Simulation summary

Crystal	Space group	System	Theory	Remark	Result	expt.
1T-platinum disulfide	-	-	rev-vdW-DF2	-	calculated band gap 0.25 eV	band gap = 0.95 eV
SrPdPtSi2	I-4m2, no. 119	-	r²SCAN	-	unscreened plasma energy of free electrons 5.35 eV; least unscreened plasma energy over polarisations 5.22 eV; lowest plasmon 14.60 eV; plasmonic quality −ε1/ε2 at 633 nm 0.74; sunlight absorbed by an opaque piece 36 %; daylight through a 10 nm film 50 %	-
Hf2Rh3Pt3	Pmmm	-	r²SCAN	-	reflectance (450 nm) 57 %; reflectance (550 nm) 47 %; reflectance (633 nm) 48 %; reflectance (650 nm) 48 %	-
HfPt2S2Se4	C2/m	-	HSE06+D3(BJ)	-	lowest optical phonon at the zone centre (negative if imaginary) -28.39 cm⁻¹	-
LaMgAl3	I-4m2	-	r²SCAN	-	states at the Fermi level per eV per atom of its element (La 5d) 0.68; states at the Fermi level per eV per atom of its element (La 4f) 0.14; states at the Fermi level per eV per atom of its element (Al 3p) 0.22	-
Zn3GaRhO6	R3m, no. 160	at 300 K	r²SCAN	-	median speed (heat carriers along the best direction) 2.5 km/s; median lifetime (heat carriers along the best direction) 20 ps	-
FeRh4ZnAl2	P4/mmm	-	r²SCAN	-	bulk modulus 213 GPa	-
(11-20) ScCuIn surface	P63/mmc, no. 194	9.0 Å film	HSE	-	calculated band gap 0.00 eV	-
Au4GaSn5	Immm	-	r²SCAN	-	nearest neighbours (Au–Ga) 2.65 Å; nearest neighbours (Au–Sn) 2.73 Å	-
TiCuAuGa	F-43m, no. 216	-	r²SCAN	-	interband ε2 (3 eV) 12; interband ε2 (5 eV) 11	-
Y2PdGa	P4/mmm, no. 123	-	r²SCAN	-	states at the Fermi level per eV per atom of its element (Y 4d) 0.61; states at the Fermi level per eV per atom of its element (Pd 4d) 0.21; states at the Fermi level per eV per atom of its element (Ga 4s) 0.031; states at the Fermi level per eV per atom of its element (Ga 4p) 0.50	-
C2H6Zn	P21/c, no. 14	at 4 GPa	HSE06+D3	-	volume 7.7 Å³/atom	-
Hg3S2I2	Imma, no. 74	-	HSE	-	calculated least direct gap 2.48 eV; calculated band gap with spin-orbit coupling 2.24 eV; calculated least direct gap with spin-orbit coupling 2.29 eV	band gap = 2.25 eV (powder, 298 K, UV-vis diffuse reflectance)
TaWIr2	P4/mmm, no. 123	-	r²SCAN	-	formation energy -0.47 eV/atom	-
Fe3Ge	Fm-3m	(110) surface	r²SCAN	-	surface energy 1.70 J/m2	-
TaMoCo3Ni3	Amm2, no. 38	-	LDA	doubtful: it includes the strain energy of another functional's geometry	formation energy -0.26 eV/atom	-